Calculated properties

compound, space group, system, functional, remark, result, lab value
Li1 O3 V1, "C2/m, monoclinic", -, "HSE06, on the structure from r2SCAN+rVV10", -, high-frequency dielectric constant (HSE06) 3.96, -
Ag1 Cd1 K1 Te2, "I-4m2, tetragonal", -, r2SCAN meta-GGA, -, formation energy from the elements -0.68 eV atom⁻¹, -
pyrite FeS2, Pa-3, at 5 GPa, GLLB-SC, -, CBM effective mass 0.42 m_0, -
LuOsC, P4/mmm, -, r2SCAN+rVV10, -, calculated energy gap 0.00 eV, -
cubic CdF2, -, on the lattice of CaF2, r2SCAN0, -, calculated minimum direct energy gap 6.906 eV, unstrained CdF2 (Fm-3m): smallest direct gap 8.7 eV
La1 Pt1 Si1, "I41md, tetragonal", -, anisotropic Eliashberg theory in PBEsol, -, superconducting transition temperature from anisotropic Eliashberg theory 6.3 K, superconducting temperature 3.48 K (tI12)
fcc Cu, -, -2.4% biaxial strain in the (001) plane, GFN1-xTB (tight binding), -, E_strained − E_unstrained 3.739 meV per atom; direction-averaged in-plane stress σip (positive for tension) -1.911 GPa, -
low cristobalite (SiO2), -, at 1.5 GPa, DFT (PBEsol), -, volume per atom 13.5 Å^3/atom, "SiO2 (P41212) at ambient pressure: volume 14.40 Å³/atom (338 K, diffraction)"
Br6 Ge1 Pt1, "R-3, rhombohedral", -, HSE06 hybrid DFT, -, calculated lowest direct bandgap 1.88 eV, -
Co1 Te2, "Pnnm, orthorhombic", "(010) face, 18.6 Å film", DFT-LDA, doubtful: it includes the strain energy of another functional's geometry, surface energy per unit area 0.59 J/m², -
La1 Mo1 N3, "P4mm, tetragonal", -, r2SCAN+D4, -, calculated density 6.83 g/cm3; energy relative to competing phases 21 meV per atom; N(EF) 0.10 per eV per atom, -
KMgI3, P63/m, -, r2SCAN+rVV10, -, magnetization M 0.00 μB per atom, -
galena (PbS), -, +1.2% biaxial strain in the (001) plane, B3LYP, -, calculated minimum direct energy gap 1.535 eV, "unstrained PbS (rocksalt, Fm-3m): smallest direct gap 0.41 eV (300 K, direct)"
O1 Zn1, "F-43m, cubic", -, DFT (PBEsol), -, "average lattice thermal conductivity at 300 K 54.03 W/mK; isotopically pure lattice thermal conductivity κ_pure at 300 K, averaged over x, y and z 60.62 W/mK", O1 Zn1 (P63mc): thermal conductivity 60 W/(m K) (300 K)
Nb1 Re1 Si1, "P-62m, hexagonal", -, DFT (PBE), -, calculated density 11.30 g/cm3; energy relative to competing phases 9 meV per atom; E_coh per atom 6.97 eV atom⁻¹; N(EF) 0.77 per eV per atom, -
Al1 Co2 Nb1, "P4/mmm, tetragonal", -, DFT (PBEsol), -, "lowest zone-center optical phonon frequency (negative if imaginary) 168.0 cm^-1; ρab (phonon-limited, 300 K) 20.02 μΩ·cm; phonon resistivity ρph parallel to c at T = 300 K 14.49 μΩ·cm; EPC constant λ 0.636; electron mean free path λ (300 K) 7.092 nm", -
RbNa2Ag3P2, R-3m, -, optB86b-vdW, -, calculated density 4.58 g/cm3; energy relative to competing phases 3 meV per atom, -
Tl2CdCl4, I4/mmm, -, DFT (PBEsol), -, "lowest zone-center optical phonon frequency (negative if imaginary) -34.36 cm^-1; relative permittivity εr (electronic contribution, averaged over directions) 4.090; orientationally averaged refractive index in the long-wavelength limit 2.022", -
H6 Na1 Tc1 Zr1, "F-43m, cubic", -, DFT-LDA, -, volume per atom 8.1 Å^3/atom, -
As2 H4 K1 Na1, "C2/c, monoclinic", -, r2SCAN meta-GGA, -, electronic contribution to the dielectric constant from r2SCAN 3.72, -
Ge1 Mn3 Pt1, "P213, cubic", -, r2SCAN meta-GGA, -, calculated density 9.39 g/cm3; energy relative to competing phases 69 meV per atom; E_coh per atom 4.20 eV atom⁻¹; N(EF) 0.68 per eV per atom, -
Ba3In2S5Cl2, Amm2, -, r2SCAN+rVV10, -, energy relative to competing phases 36 meV per atom, -
Ba1 Cu2 Se2, "Pnma, orthorhombic", -, r2SCAN meta-GGA, -, low-frequency dielectric constant 16.8, -
O6 W1 Y2, "I-42m, tetragonal", -, DFT (PBE), -, calculated density 5.80 g/cm3; E_coh per atom 6.93 eV atom⁻¹, O6 W1 Y2 (P21/m): density 6630 kg/m³